Calculations on the dysprosium magnesium germanide Dy2Mg3Ge3 (space group #194) with r2SCAN yield a formation energy per atom of -0.65 eV/atom.
With r2SCAN, we obtain for Cs2InAlF6 (space group Fm-3m) a formation energy per atom of -3.16 eV/atom.
Calculations on YCuGe (space group P63/mmc) with r2SCAN yield a formation energy per atom of -0.77 eV/atom.
Calculations on ScAl2GaN4 (space group R-3m) with AM05 (remark: doubtful: it includes the strain energy of another functional's geometry) yield a formation energy per atom of -1.30 eV/atom.
With r²SCAN+rVV10, we obtain for Si(NH2)2 (space group #36) a formation energy per atom of -0.39 eV/atom.
With r²SCAN+D3(BJ), we obtain for the beryllium cadmium tin phosphide BeCdSn2P4 (space group #82) a formation energy per atom of -0.21 eV/atom.
When CsHF2 (I4/mcm) is measured, the formation enthalpy is -923.9 kJ/mol, or -2.394 eV/atom (298.15 K, evaluated thermochemical table). With PBEsol, we obtain for alpha-caesium bifluoride a formation energy per atom of -2.33 eV/atom.
With rSCAN, we obtain for the hafnium cobalt silicide HfCo2Si2 (space group #139) a formation energy per atom of -0.72 eV/atom.
Calculations on Zr3Tc3Si2B (space group #189) with r2SCAN yield a formation energy per atom of -0.81 eV/atom.
With r2SCAN, we obtain for lithium orthovanadate (space group #186) a formation energy per atom of -2.55 eV/atom.
Calculations on LiMg2Ru (space group Fm-3m) with r2SCAN yield a formation energy per atom of 0.03 eV/atom.
With PBE0, we obtain for NaNbSi2O7·3H2O (space group #1) a formation energy per atom of -1.97 eV/atom.
With PBE, we obtain for LiRh2Ga (space group Fm-3m) a formation energy per atom of -0.51 eV/atom.
Calculations on the barium nickel sulfide BaNiS2 (space group #129) with PBEsol yield a formation energy per atom of -1.30 eV/atom.
Calculations on Mg2SeI2 (space group #164) with r²SCAN+rVV10 yield a formation energy per atom of -1.30 eV/atom.
With r²SCANh, we obtain for the lithium thallium chloride Li3TlCl6 (space group #146) a formation energy per atom of -1.59 eV/atom.
With PBE0, we obtain for Ba4Mg3(CO3)6(C2O4) (space group P-1) a formation energy per atom of -2.17 eV/atom.
With r²SCAN+D4, we obtain for IrAsTe (space group Pmn21) a formation energy per atom of -0.50 eV/atom.
With r²SCAN+rVV10, we obtain for magnesium indium telluride (space group #121) a formation energy per atom of -0.60 eV/atom.
With PW91, we obtain for GePdSi (space group P4/nmm) (remark: doubtful: it includes the strain energy of another functional's geometry) a formation energy per atom of 0.08 eV/atom.
With r²SCAN+rVV10, we obtain for the cesium silver antimonide Cs2AgSb (space group #63) a formation energy per atom of -0.50 eV/atom.
With rev-vdW-DF2, we obtain for CdGeSb2Te5 (space group #156) a formation energy per atom of -0.16 eV/atom.
Calculations on the yttrium nickel silicide YNiSi3 (space group #65) with r²SCAN+rVV10 yield a formation energy per atom of -0.73 eV/atom.
With r2SCAN, we obtain for LiYPb (space group Pnma) a formation energy per atom of -0.68 eV/atom.